DFT results

Formula & Space group & System & Functional & Remark & Result & observed \\
\hline
calcium yttrium selenide CaY$_2$Se$_4$ & P2/m, #10 & point defect P$_{\mathrm{Se}}$ (5-fold site), 1-in-16 replacement & r²SCAN & - & a 7.047 Å; unit cell dimension b 4.133 Å; c-axis lattice parameter 7.173 Å; average nearest-neighbor distance at the 5-coordinate dopant site 2.901 Å; per-atom volume change ΔV/V$_0$ -0.222 % & - \\
barium neodymium titanium oxide BaNd$_2$Ti$_3$O$_{10}$ & P2$_1$/m, #11 & - & PBE0 & it relaxed far from the starting structure & a 7.671 Å; unit cell dimension b 7.594 Å; c-axis lattice parameter 14.484 Å; lattice angle β 97.62 degrees & - \\
CaYZn2Ga2 & P-3m1 & -1% biaxial strain in the (0001) plane & r²SCAN & - & a 4.353 Å; c-axis lattice parameter 7.520 Å; volumetric mass density 5.371 g/cm³; mean nearest-neighbour distance 2.721 Å; smallest first-neighbour distance of yttrium 3.042 Å; largest Y–ligand distance in the first coordination shell 3.049 Å & - \\
rubidium chloride RbCl$_3$ & R-3m, #166 & point defect F$_{\mathrm{Cl}}$ (2-fold site), 2.08% F doping & r²SCAN & - & a 5.393 Å; c-axis lattice parameter 20.85 Å; average nearest-neighbor distance at the 2-coordinate dopant site 2.029 Å; per-atom volume change ΔV/V$_0$ -0.486 % & - \\
chalcopyrite CdSnAs$_2$ & I-42d, #122 & - & DFT-LDA & - & a 6.038 Å; c-axis lattice parameter 11.890 Å & a = 6.093, c = 11.936 Å (chalcopyrite, 300 K) \\
indium tin selenide In$_4$SnSe$_8$ & R3m, #160 & - & r²SCAN & - & a 7.963 Å; c-axis lattice parameter 19.47 Å; volumetric mass density 5.637 g/cm³; mean nearest-neighbour distance 2.648 Å; smallest first-neighbour distance of tin 2.650 Å; largest Sn–ligand distance in the first coordination shell 2.828 Å & - \\
neodymium boride NdB$_6$ & Pm-3m, #221 & - & rev-vdW-DF2 & - & a 4.123 Å & a = 4.126 Å (CaB6 type, single crystal, X-ray diffraction) \\
Ni3Sn-type Ti$_3$In & - & point defect As$_{\mathrm{In}}$, 25% As doping & r²SCAN & - & a 5.835 Å; c-axis lattice parameter 4.724 Å; average nearest-neighbor distance at the 12-coordinate dopant site 2.879 Å; per-atom volume change ΔV/V$_0$ -3.295 % & - \\
orthorhombic CuFe$_2$S$_3$ & - & - & r2SCAN+D4 & - & a 6.190 Å; unit cell dimension b 10.970 Å; c-axis lattice parameter 6.395 Å & a = 6.459, b = 11.104, c = 6.22 Å (orthorhombic cubanite, single crystal, 300 K, Pcmn setting, single-crystal X-ray diffraction, on the paper's own axes) \\
lithium oxide Li$_2$O & P4$_2$/mnm, #136 & point defect S$_{\mathrm{O}}$, 1-in-8 replacement & HSE & - & a 4.398 Å; c-axis lattice parameter 3.163 Å; average nearest-neighbor distance at the 6-coordinate dopant site 2.219 Å; per-atom volume change ΔV/V$_0$ 9.845 % & - \\
VFe2C & Pna21 & - & GGA-PBEsol & - & a 5.011 Å; unit cell dimension b 4.462 Å; c-axis lattice parameter 6.622 Å; volumetric mass density 7.833 g/cm³; mean nearest-neighbour distance 1.979 Å; smallest first-neighbour distance of carbon 1.927 Å & - \\
Ti$_3$Pt$_3$GeSi$_2$ & Imm2, #44 & - & HSE & - & a 4.154 Å; unit cell dimension b 12.46 Å; c-axis lattice parameter 5.877 Å; volumetric mass density 9.362 g/cm³; mean nearest-neighbour distance 2.518 Å; mean nearest-neighbour (NN) distance of titanium for a coordination number of 4 2.545 Å & - \\
MgTi3O6 & - & (11-20) film, about 8 Å thick (on the ordered crystal's own axes) & GGA-PBEsol & - & a 5.486 Å; unit cell dimension b 7.533 Å; mean nearest-neighbour distance 1.907 Å; distance between the outermost atomic planes 7.022 Å & - \\
GaAl3N3As & P3m1 & -0.8% biaxial strain in the (0001) plane & r²SCAN & - & a 3.285 Å; volumetric mass density 4.270 g/cm³; mean nearest-neighbour distance 1.970 Å; smallest first-neighbour distance of nitrogen 1.891 Å; largest N–ligand distance in the first coordination shell 1.990 Å & - \\
hafnium platinum sulfide Hf$_2$PtS$_6$ & P-3m1, #164 & point defect As$_{\mathrm{S}}$ (site 3 of 3), 1-in-24 replacement & r2SCAN+D3(BJ) & - & a 3.601 Å; c-axis lattice parameter 16.74 Å; average nearest-neighbor distance at the 3-coordinate dopant site 2.638 Å; per-atom volume change ΔV/V$_0$ -1.133 % & - \\
B20 CoSi & P2$_1$3, #198 & point defect Hf$_{\mathrm{Co}}$, 1-in-16 replacement & r²SCAN & - & a 4.452 Å; average nearest-neighbor distance at the 13-coordinate dopant site 2.642 Å; per-atom volume change ΔV/V$_0$ 4.809 % & - \\